formula & symmetry & system & functional & remark & result \\
\hline
orthorhombic Ca(VO)$_{2}$(PO$_{4}$)$_{2}$ & Fdd2, #43 & - & r²SCAN+U & - & shear modulus μ 74 GPa; Young's modulus 185 GPa \\
tetragonal MgCd$_{4}$S$_{5}$ & I$\bar{4}$, #82 & - & r²SCAN+rVV10 & - & E$_{f}$ -0.95 eV per atom \\
P21212 Pd7Se4(010) on P4/mmm TiAl(110) & - & - & r²SCAN+rVV10 & - & W$_{sep}$ 3.14 J/m²; minimum atom–atom distance between film and substrate 2.48 Å; ΔΦ (film relative to the substrate) 0.932 eV \\
monoclinic C$_{14}$H$_{19}$N$_{2}$O$_{2}$ & Cc, #9 & - & r²SCAN+rVV10 & - & effective mass of electrons 23.00 m_0 \\
rhombohedral Sn$_{4}$GeSi$_{3}$ & R3m, #160 & - & PBEsol & - & elastic stiffness constant C$_{44}$ 24.45 GPa; Hill-averaged Poisson ratio 0.319; H$_{V}$ (empirical estimate) 3.220 GPa; longitudinal sound speed in the polycrystalline material 4.076 km/s; isotropic aggregate V$_{S}$ 2.101 km/s; Debye temperature (elastic) 233.1 K \\
cubic BAs(111)A/hexagonal ZnO(0001)B junction, coincidence cell 2 & - & - & r²SCAN+rVV10 & - & W$_{sep}$ 3.81 J/m²; minimum atom–atom distance between film and substrate 1.47 Å; interface dipole potential step ΔV -0.469 eV \\
orthorhombic MgHgS$_{2}$ & Pmc2$_{1}$, #26 & temperature: 300 K & r2SCAN & - & median group speed of heat-carrying modes in the direction of best heat conduction 2.1 km/s; median lifetime of the phonons responsible for heat conduction along the easiest heat-flow direction 3.1 ps \\
Bi0.733As1.267Te3 & R-3m & random alloy & r²SCAN+rVV10 & - & mixing enthalpy 14.2 meV per atom; enthalpic interaction parameter 0.153 eV per shared site; D$_{calc}$ 6.66 g/cm3; relative volume deviation from Vegard's law 2.5 % \\
tetragonal EuIr$_{4}$In$_{2}$Ge$_{4}$ & I$\bar{4}$2m, #121 & - & r2SCAN & - & number of electrons in occupied 5d states per Eu atom 1.8; occupied Eu 5d band center relative to the valence band maximum -3.58 eV; number of electrons in occupied 4f states per Eu atom 6.8; occupied Eu 4f band center relative to the valence band maximum -0.22 eV; number of electrons in occupied 5d states per Ir atom 8.1; occupied Ir 5d band center relative to the valence band maximum -3.28 eV \\
monoclinic RbGeCl$_{3}$ & P2$_{1}$/m, #11 & - & r²SCAN+rVV10 & - & energy separation between the two highest valence bands 0.00 eV \\
amorphous Ge$_{0.35}$As$_{0.3}$Se$_{0.35}$ & - & - & r²SCAN+rVV10 & a learned potential made the glass & average As Born effective charge Z* -0.24 e; average Ge Born effective charge Z* 1.94 e; average Se Born effective charge Z* -1.80 e \\
NiPt5P & P4/mmm & - & r2SCAN & - & cohesive energy per atom 5.45 eV per atom; D$_{calc}$ 17.09 g/cm3; formation energy with SOC -0.222 eV per atom \\
trigonal Cu$_{3}$PO$_{4}$ & P$\bar{3}$m1, #164 & free holes & HSE06 + spin-orbit coupling & - & Seebeck coefficient S at T = 600 K and doping concentration 1e+18 cm⁻³ 834 μV K⁻¹; Seebeck coefficient S at T = 600 K and doping concentration 1e+19 cm⁻³ 636 μV K⁻¹; Seebeck coefficient S at T = 600 K and doping concentration 1e+20 cm⁻³ 438 μV K⁻¹; Seebeck coefficient S at T = 600 K and doping concentration 1e+21 cm⁻³ 242 μV K⁻¹ \\
triclinic C$_{13}$H$_{13}$Br$_{3}$O$_{3}$ & P$\bar{1}$, #2 & - & r²SCAN+rVV10 shifted to the HSE06 gap & - & refractive index for 589 nm light polarised at an angle of 36° to the b-axis 1.70; n(589 nm) at 47° from the a axis 1.74; 589 nm refractive index for polarization 40° off the c-axis 1.76 \\
tetragonal Al$_{4}$C$_{2}$SeS & I$\bar{4}$, #82 & temperature: 600 K & r2SCAN & - & wavenumber below which vibrational modes carry 50% of the heat current 94 cm-1; wavenumber below which vibrational modes carry 90% of the heat current 238 cm-1 \\
CsH2I & Pmmn & - & PET-OMAD-S (machine-learned potential) & without LO-TO splitting & highest optical phonon frequency at Γ 4075 cm-1 \\
orthorhombic Zr$_{2}$Ir$_{3}$Ni$_{3}$ & Pmmm, #47 & - & r2SCAN & - & density of electronic states g(E) within roughly 0.4 eV on either side of the Fermi level 0.746 states/eV per atom \\
tetragonal Ta$_{5}$Mo$_{4}$Ni & P4/mmm, #123 & - & r2SCAN & - & calculated band gap with SOC 0.00 eV \\
tetragonal RbLiCdSe$_{2}$ & I$\bar{4}$m2, #119 & - & LDA & - & effective mass of electrons 0.16 m_0 \\
orthorhombic TiIr$_{6}$Zn$_{5}$ & Immm, #71 & - & r2SCAN & - & average interband contribution to Im(ε) in the 800–2500 nm range 32 \\
monoclinic BiInO$_{4}$ & P2/c, #13 & - & r2SCAN & - & effective mass of electrons 0.14 m_0 \\
rhombohedral LaYI$_{3}$Br$_{3}$ & R3, #146 & - & an estimate of Ce³⁺'s light (r²SCAN+U ΔSCF and a learned potential's force constants) & - & estimated Ce³⁺ Stokes shift 0.09 eV; estimated FWHM of each of the two Ce³⁺ emission bands at 300 K 116 meV \\
CaBiO3 & P21/c & - & r2SCAN & - & C$_{44}$ 56.2 GPa; C$_{55}$ 42.0 GPa; C$_{66}$ 63.2 GPa; C$_{15}$ -5.3 GPa; C$_{25}$ -16.2 GPa; C$_{35}$ 15.3 GPa \\
trigonal CaYCu$_{2}$Ge$_{2}$ & P$\bar{3}$m1, #164 & - & r2SCAN & - & ε″ (interband, 0.5 eV) 28; ε″ (interband, 0.75 eV) 31; ε″ (interband, 1 eV) 32; ε″ (interband, 1.25 eV) 37; ε″ (interband, 1.5 eV) 23; ε″ (interband, 2 eV) 15 \\